- BaGe2O4 in No. 2: r2SCAN meta-GGA formation energy -2.1 eV/atom
- ordered LaHf0.5Ti0.5O2N in No. 4: r2SCAN meta-GGA formation energy -3.0 eV/atom
- Li2NpSe3 in No. 65: r2SCAN meta-GGA formation energy -1.5 eV/atom
- Sc3Ti5N8 in R-3m: r²SCAN+rVV10 formation energy -2.1 eV/atom
- SrLa3Rh8 in R3m: r2SCAN meta-GGA formation energy -0.6 eV/atom
- HoPt2 in No. 227: LAK formation energy -1.1 eV/atom
- MoSbO4 in No. 9: r²SCAN+U formation energy -1.8 eV/atom
- FrRb4F5 in No. 12: r2SCAN meta-GGA formation energy -2.8 eV/atom
- LaLi3Al2 in No. 191: PBEsol+SOC (remark: doubtful: it includes the strain energy of another functional's geometry) formation energy -0.1 eV/atom
- Pb8SSe3Te4 in R-3m: r2SCAN meta-GGA formation energy -0.6 eV/atom
- MgCoSnO4 in Imma: r²SCAN+U formation energy -2.1 eV/atom
- FeAl2O4 in No. 227: optB88-vdW formation energy -2.7 eV/atom [experiment: formation enthalpy = -1995.3 kJ/mol (298 K)]
- C6H4F4Cl2N2 in No. 2: rVV10 formation energy -0.5 eV/atom
- BaMg2Te3 in No. 9: r2SCAN meta-GGA formation energy -1.4 eV/atom
- TlSb in C2/m: r²SCAN+rVV10 formation energy 0.0 eV/atom
- BaCdMgTe3 in Cmcm: r2SCAN meta-GGA formation energy -1.2 eV/atom
- LiCaN in No. 29: r2SCAN meta-GGA formation energy -0.7 eV/atom [experiment: LiCaN (Pnma): formation enthalpy = -217 kJ/mol, or -0.749 eV/atom (powder, high-temperature oxide melt drop solution calorimetry)]
- Heusler Pd2InMg: r2SCAN meta-GGA formation energy -0.7 eV/atom
- Au2AgPd3In2 in No. 21: vdW-DF2 formation energy -0.2 eV/atom
- Sc5Co2 in C2/c: r2SCAN meta-GGA formation energy -0.1 eV/atom
- MgLu3O in Pmmm: rMS-RPBEl formation energy -1.0 eV/atom
- ScAuGa in No. 44: r2SCAN meta-GGA formation energy -0.8 eV/atom
- YFe2 in No. 141: r2SCAN meta-GGA formation energy 0.0 eV/atom
- Ti3Ge in No. 223: r2SCAN meta-GGA formation energy -0.4 eV/atom
- U4Co7B6 in No. 229: r2SCAN meta-GGA formation energy -0.2 eV/atom
- Ag2US3 in No. 12: r2SCAN meta-GGA formation energy -0.9 eV/atom
- La2Al2B9 in No. 139: GGA-PBEsol formation energy -0.5 eV/atom
- HfZr2Pt3In3 in No. 38: BEEF-vdW formation energy -0.7 eV/atom
- Ca2ZnSi in No. 11: r2SCAN meta-GGA formation energy -0.5 eV/atom
- YScAsTe in R3m: HSE06 hybrid DFT (remark: doubtful: it includes the strain energy of another functional's geometry) formation energy -1.6 eV/atom
- Pt2SbS4 in No. 88: r2SCAN meta-GGA formation energy -0.4 eV/atom
- PbMnNpO5 in No. 2: r²SCAN+U formation energy -2.4 eV/atom